Calculated properties

According to DFT-r2SCAN, K2NpO6Sc2 in C2/m, no. 12 has a formation energy of -3.1 eV per atom.
According to DFT-r2SCAN, BaCu(SeO3)2 in C2/c has a volume of 17 Å³ per atom. In the lab, BaCu(SeO3)2 (C2/c) shows a volume of 16.47 Å³/atom (diffraction).